DFT results

crystal	space group	case	expt.	functional	remark	result
CsRb3Pb4Br12	Im-3m	-	-	PET-OMAD-S (machine-learned potential)	-	volume 40 Å³ per atom
ZnAs2O4	P42/mbc	-	-	r2SCAN meta-GGA	-	maximum phonon wavenumber 815 cm⁻¹; average phonon frequency ⟨ω⟩ 332 cm⁻¹; T_D derived from the average phonon frequency 638 K; largest gap in the phonon spectrum 31 cm⁻¹; zero-point energy correction 61.8 meV/atom; isochoric specific heat capacity (298 K) 0.490 J/(g K)
Cu2NiF5	Cmcm	-	-	r2SCAN+U	-	d ln M/d ln V 0.04; hydrostatic bulk modulus 74.1 GPa
niobium dioxide	I41/a	H interstitial (H_i)	-	r2SCAN with HSE06 band edges	-	E(+1/−1) - E_VBM 1.06 eV; E_CBM - E(+1/−1) 0.22 eV
ordered InAs0.5P0.5	I-42d	-	-	derived from AMSET without the carriers' screening of phonons (r2SCAN's bands fitted to HSE06's, with spin-orbit coupling), and from the phonons' Boltzmann equation (r2SCAN+rVV10)	-	figure of merit zT at 600 K and optimal hole doping, with κ_l scaled from its 300 K value 0.132
Cu3AsSe4	Pmn21	-	Cu3AsSe4 (sphalerite): density 5.61 g/cm³ (experimental)	r2SCAN meta-GGA	-	crystal density 5.66 g/cm^3; formation energy ΔE_cp relative to the most competing phases 7 meV/atom; E_coh per atom 3.27 eV atom⁻¹; electronic density of states at the Fermi level N(E_F) 0.19 per eV per atom
Th2AlH4	I4/mcm	-	-	r2SCAN meta-GGA	-	bulk elastic modulus 101 GPa
plutonium monobismuthide	Fm-3m	-	ordered moment 0.5 μB (for Pu)	WC	not the ground state	density of states within about 0.2 eV of the Fermi energy 4.748 states/eV per atom; Fermi-surface average of v_F 0.674 10⁵ m/s; spin polarization near E_F 94.85 %; maximum atom-resolved spin moment 4.942 μB
Zr6RuPt	I4/mmm	-	-	r2SCAN meta-GGA	-	main component V_zz of the EFG tensor at Ru -7.70 ×10²¹ V/m²; ruthenium electric field gradient (EFG) asymmetry parameter 0.00; unsigned quadrupole coupling constant (QCC) of Ru 85.7 MHz; maximum ruthenium nuclear quadrupole resonance (NQR) frequency 25.7 MHz
Cu4MnSc5	P4/mmm	(1 1 0)-oriented surface, 4.5 Å film	-	HISS	-	electron work function 3.5 eV
Hf3SiO8	P-43m	-	-	r2SCAN meta-GGA	-	Fröhlich coupling constant α for electrons 3.47; electron polaron binding energy E_p 271 meV; conduction-band polaron mass 4.5 m_e; hole Fröhlich coupling constant 5.49; stabilisation energy of the hole polaron 444 meV; mean polar LO phonon energy 74 meV
K2MnHf2Se6	C2/m	-	-	r2SCAN+rVV10	-	average electron effective mass 0.85 m_e